First-principles data

tetragonal ZrLaSi [#129] / PET-MAD-S 1.6 (machine-learned potential) / ΔHf: -0.7 eV atom⁻¹
RbAlSiO4 [Pna21], at 300 K / DFT (r2SCAN) / 90% thermal conductivity accumulation frequency: 538 cm^-1
orthorhombic In4BaSe7 [#31] / G0W0@r2SCAN / theoretical difference between the direct and fundamental G0W0 band gaps without excitonic effects: 0.00 eV
orthorhombic Cu2Pd10La [#69] / DFT (r2SCAN) / unscreened Drude plasma energy: 3.27 eV / smallest principal Drude plasma energy ħω_p: 2.85 eV / lowest plasmon energy: 8.23 eV / LSPR quality factor −ε′/ε″ (λ = 633 nm): 0.15 / solar absorptance αs (opaque): 39 % / daylight transmission at 10 nm thickness: 24 %
anti-Ruddlesden-Popper Sr4Sb2O [I4/mmm] / MACE-MPA-0 (machine-learned potential) (remark: without LO-TO splitting) / ω_max(Γ): 258 cm^-1
cubic Sn3FeCa [#223], double counting: fixed, bands: pbesol, kelvin: 600 / PBEsol+DMFT at 600 K with a fixed double counting, paramagnetic / gap in the paramagnetic DMFT spectral function: 0.0 eV / ratio of the DMFT effective mass to the band mass: 2.01 / DMFT electronic specific heat coefficient per formula unit: 24.2 mJ/(mol K²) / largest long-lived local moment along one axis in paramagnetic DMFT: 1.00 μB / largest instantaneous local magnetic moment along one axis from DMFT: 1.96 μB
orthorhombic Au4Rb4Se2TeS [#44] / r2SCAN+SOC / volume: 34 Å³/atom
YFeSn3 [Cmmm] / DFT (r2SCAN) / resistivity–mean free path product along the worst axis: 79.1 ×10⁻¹⁶ Ω m²
orthorhombic CsB3O5 [#19], (001) facet, outermost layer a half-occupied layer of O, subsurface B, a half-occupied layer of O, O, Cs, B, B, O, O, O, O, B, B, Cs, O, 2 O, B, B, 2 O and O, from the bulk band edges / hybrid DFT (HSE06) / surface ionization potential (IP): 8.6 eV
monoclinic TiPdSe2 [#12] / r2SCAN+rVV10 / hole effective mass along b: 0.45 mₑ / effective hole mass along a direction tilted 5° from the normal to the a–b plane: 0.48 mₑ / valence-band hole effective mass at an angle of 5° to a: 1.4 mₑ
orthorhombic In2AuPd8 [#71], (001) facet, film thickness 12.0 Å / MGGAC / theoretical bandgap energy: 0.0 eV
Ga3AlN3P [R3m], +2% biaxial strain in the (0001) plane / DFT (r2SCAN) / volume: 14 Å³/atom
β-Fe2PO5 [#141] / rSCAN (remark: not the ground state) / volume: 11 Å³/atom; vs experiment: volume = 11.08 Å³/atom (293 K, diffraction)
monoclinic ZrSi2O6 [#15], point defect Si(Zr), growth conditions giving the lowest defect formation energy / r2SCAN with HSE06 band edges (remark: further charges may be stable) / energy of formation for net charge +1 with the electron chemical potential at the VBM: 0.76 eV / energy of formation for net charge 0 with the electron chemical potential at the VBM: 2.03 eV
orthorhombic ZnAg4 [#71] / DFT (r2SCAN) / lowest zone-center optical phonon frequency (negative if imaginary): 47.77 cm^-1
KTP-type KGeO5P, point defect H(i), growth conditions giving the lowest defect formation energy / r2SCAN with HSE06 band edges / energy of formation for net charge +1 with the electron chemical potential at the VBM: -2.33 eV / energy of formation for net charge -1 with the electron chemical potential at the VBM: 6.56 eV